Computed values

Rb₂Sn₃Te₅ in #12; r2SCAN; volume per atom: 40 Å³ per atom
C₁₀H₁₈P₂Pb in #15; r²SCAN+rVV10; volume per atom: 10 Å³ per atom
HfAuGa in #189; PBEsol; volume per atom: 18 Å³ per atom
Hf₃SnC in #63; r2SCAN; volume per atom: 18 Å³ per atom
cesium lead bromide (CsPbBr₃) in #63, [100] axis strained uniaxially by -1%; PBEsol; volume per atom: 37 Å³ per atom; vs experimental value: unstrained CsPbBr3 (Pnma): volume = 39.66 Å³/atom (293 K, diffraction)
Nb3MoS8 in R3m, +3% biaxial strain in the (0001) plane; GFN1-xTB (tight binding); volume per atom: 17 Å³ per atom
CaVP₂O₇ in #2; r²SCAN+U; volume per atom: 12 Å³ per atom
Mg₄Rh₂AgAu in #166; r2SCAN; volume per atom: 16 Å³ per atom